Measured properties

composition, source, cell volume [Å³]
"WSi2 (MoSi2 type, I4/mmm, Z = 2)", experimental, 82
"ZnS (wurtzite, P63mc, 4 atoms per cell, 300 K)", experimental, 79
"C3H10AsI (Pnma, Z = 4, 292 K, diffraction)", experimental, 708
"LaCrSb3 (orthorhombic layered LaCrSb3 type, Pbcm, 20 atoms per cell, 300 K, earlier diffraction study)", experimental, 505
"AlPO4 (berlinite (α-quartz type), P3121, 18 atoms per cell, 298 K, X-ray diffraction)", experimental, 232
"NbCo2 (C15, Fd-3m, Z = 8)", experimental, 309
"Cs2HfCl6 (Fm-3m, Z = 4, 300 K, powder X-ray diffraction)", experimental, 1130
"PbS (Fm-3m, 8 atoms per cell, 120 K, diffraction)", experimental, 207
"TlBi2 (hexagonal AlB2-type, P6/mmm, Z = 1, powder XRD)", experimental, 94
"Na6Ge2S7 (C2/c, 60 atoms per cell, diffraction)", experimental, 1380
"Ba2N (R-3m, hexagonal axes, 9 atoms per cell, 293 K, diffraction)", experimental, 315
"MoH10C4Cl4O2 (Cc, Z = 4, 100 K, diffraction)", experimental, 1070
"C2H6N5Cl (P212121, Z = 4, 293 K, diffraction)", experimental, 573
"SbI3 (DO5, R-3, hexagonal axes, 24 atoms per cell)", experimental, 1020
"CoAsS (cobaltite, P213, Z = 4)", experimental, 174
"C12H12CdCl2N2O2 (P-1, 31 atoms per cell, 297 K, diffraction)", experimental, 311
"C4H3O4N3 (P21/c, 56 atoms per cell, 295 K, diffraction)", experimental, 577
"BaGdFeCuO5 (P4mm, 9 atoms per cell, powder XRD)", experimental, 116
"GaH12C4NCl4 (Pbcm, Z = 4, 249 K, diffraction)", experimental, 1170
"Cs2AsH5O6 (P21/c, Z = 4, 100 K, diffraction)", experimental, 794
"Ti2O3 (R-3c, hexagonal axes, 30 atoms per cell, 298 K)", experimental, 313
"NbC (Fm-3m, Z = 4, 293 K)", experimental, 89
"LiFeAsHO5 (P-1, 18 atoms per cell, 120 K, diffraction)", experimental, 186
"CeIrIn5 (P4/mmm, Z = 1, single crystal, single-crystal diffraction)", experimental, 164
"CsSr2Nb3O10 (P4/mmm, Z = 1, diffraction)", experimental, 235
"CaMg2H24Cl6O12 (R-3, hexagonal axes, 135 atoms per cell, diffraction)", experimental, 1540
"MgTe (wurtzite, P63mc, 4 atoms per cell)", experimental, 130
"BaPt (P63/mmc, Z = 2, 293 K, diffraction)", experimental, 120
"Co3H2Se3O10 (P-1, Z = 2, diffraction)", experimental, 457
"CdIn2O4 (spinel, Fd-3m, Z = 8)", experimental, 757
"HfSiO4 (hafnon, I41/amd, 24 atoms per cell)", experimental, 258
"K3TbP2O8 (P21/m, 28 atoms per cell, 293 K, diffraction)", experimental, 392